Calculated properties

- orthorhombic NiF₂ in Pbcn: r²SCAN+U average spin moment per Ni atom including induced moments 2 μB
- tetragonal Ag₂MgSnSe₄ in I4̄2m: r²SCAN and r²SCAN+rVV10 ωLO,max 296 cm^-1
- Ca2Rh6B in Fm-3m: r²SCAN average Bader volume of Ca 10.9 Å^3, average Bader volume of Rh 17.8 Å^3, average Bader volume of B 6.4 Å^3
- Co4Ni5 in I4/mmm: r²SCAN logarithmic volume derivative of the magnetic moment 0.48, hydrostatic bulk modulus 219 GPa
- SrPd2Si2 in Fddd: r²SCAN real permittivity ε′ at 633 nm -6.7, imaginary permittivity ε″ at 633 nm 8.0
- trigonal Sr₅Ta₄O₁₅ in P3̄m1: r²SCAN + SOC spin splitting of the valence band 0.00 meV, valence-band linear Rashba/Dresselhaus spin-splitting coefficient 0.00 eV Å, conduction-band split-off energy 0.35 eV, conduction-band spin splitting Δc 0.00 meV, coefficient α of the linear-in-k spin splitting in the conduction band 0.00 eV Å
- tetragonal ErAgS₂ in I4₁md: r²SCAN + SOC ni at 900 K 2.1e+16 cm^-3
- monoclinic CdZn₂S₃ in Cc: r²SCAN volumetric mass density 4.41 g cm⁻³, E_compound − E_competing phases 10 meV per atom, atomization energy per atom 3.05 eV atom⁻¹
- LaCoH5 in Immm: DFT-LDA theoretical band gap Eg 0.00 eV
- InSnS3 in P-31m: r²SCAN+rVV10 E_f -0.49 eV atom⁻¹
- MnZrO3 in R3c: r²SCAN+U avg. on-site spring constant k of Mn 133 N/m, avg. on-site spring constant k of Zr 337 N/m, avg. on-site spring constant k of O 176 N/m
- Sr3Ti2O6 in Imm2: r²SCAN cell volume per atom 14.0 Å^3/atom
- orthorhombic ordered Mg₀.₅Zn₀.₅O in Pmc2₁: HSE06, of the electrons alone, at long wavelengths birefringence δ 0.024, RI 1.781
- orthorhombic Fr₂ZnSe₂ in Ibam: r²SCAN+rVV10 convex hull distance ΔE_hull 0.0 meV per atom, volumetric mass density 6.11 g cm⁻³, ΔEf with SOC -1.203 eV atom⁻¹
- Li2BaSiO4 in P63cm, at 300 K: r²SCAN frequency at which the normalised accumulated lattice thermal conductivity for 100 nm crystallites reaches 50% 75 cm^-1, frequency at which the normalised accumulated lattice thermal conductivity for 100 nm crystallites reaches 90% 278 cm^-1
- tetragonal KLiS in P4/nmm, at 300 K: r²SCAN percentage ratio of third-order to harmonic forces under classical thermal sampling 21, percent 4-phonon contribution to τ⁻¹ of heat-carrying phonons 9, coherence contribution to lattice thermal conductivity in percent 4
- cubic K₂UTaO₆ in Fm3̄m: r²SCAN+U theoretical band gap Eg 2.55 eV
- InAlAs (In content 6.25%)–AlGaAs (Al content 87.5%) heterointerface (substrate: AlP₀.₇₅Sb₀.₂₅(110)): HSE06 + SOC CBM of the second layer relative to the first layer 0.059 eV, VBM of the first layer relative to the second layer 0.007 eV, theoretical energy gap of the first layer 1.871 eV, theoretical energy gap of the second layer 1.937 eV
- Ti(101̄0)/1L WSe₂ contact: r²SCAN+rVV10 (remark: the sheet didn't stay whole) rigid work of separation 2.139 J/m², vertical distance between the monolayer and the surface 2.093 Å, contact work function 3.969 eV, vacuum level change (sheet-covered minus bare surface) 0.373 eV
- monoclinic Y₄N₂SeS₂ in C2/m: r²SCAN + SOC Seebeck coefficient along the most conductive principal axis at 900 K without doping 1051 μV K⁻¹, Seebeck coefficient S of the undoped material at 900 K along the axis of second-highest conductivity -585 μV K⁻¹, Seebeck coefficient α without doping (third most conductive axis, T = 900 K) -637 μV K⁻¹
- zircon-type ErVO₄: r²SCAN (remark: 4f levels left out) ∂Eg/∂p 7.2 meV/GPa, theoretical volume deformation potential of the band gap aV -1.07 eV, theoretical dE_g^dir/d ln V -1.07 eV, hydrostatic bulk modulus 149 GPa; vs measured: bulk modulus = 134 GPa (single crystal, single-crystal XRD in helium)
- rhombohedral W₂Mn₃Co in R3̄m: r²SCAN theoretical band gap Eg 0.00 eV
- Sr3CuIrO6 in C2/c: r²SCAN effective mass of holes in the b direction 2.3 m_e, hole effective mass at 11° from the a axis 4.8 m_e, effective mass of holes at 11° to the ab-plane normal 14 m_e
- Li2BaSiTe4 in I-42m: HSE theoretical minimum vertical gap between the valence and conduction bands 1.43 eV
- tetragonal HgBe₄Te₅ in I4̄m2: r²SCAN cell volume per atom 24.9 Å^3/atom
- HfS3 in P21/m, As on S's site, site 2e at 0.03 0.25 0.83, in the growth that favours it most: r²SCAN+rVV10 with HSE06 band edges formation energy ΔEf with the Fermi level at the center of the bandgap 1.86 eV
- ZrTi5N4 in C2/m: r²SCAN density of states at the Fermi level 0.50 per eV per atom
- tetragonal CaIn₂Se₄ in I422: r²SCAN+rVV10 convex hull distance ΔE_hull 73 meV per atom, atomization energy per atom 3.69 eV atom⁻¹, volumetric mass density 5.09 g cm⁻³
- (001) monoclinic Sr₆Mg₇H₂₆ surface in C2/m, top layer Sr, then 2 H, from the bulk band edges: r²SCAN E_vac − E_VBM 4.76 eV
- tetragonal Cu₅ZnO₈ in I4̄m2: r²SCAN+U with the gap of HSE06, with independent particles 193 nm k value of the film 0.83, refractive index n of the film at 193 nm 1.06
- Ca6Zn2N in Fm-3m: r²SCAN real permittivity ε′ at 633 nm -2.4, imaginary permittivity ε″ at 633 nm 9.0
- Fe5Rh6Zn in Immm: r²SCAN theoretical band gap Eg 0.00 eV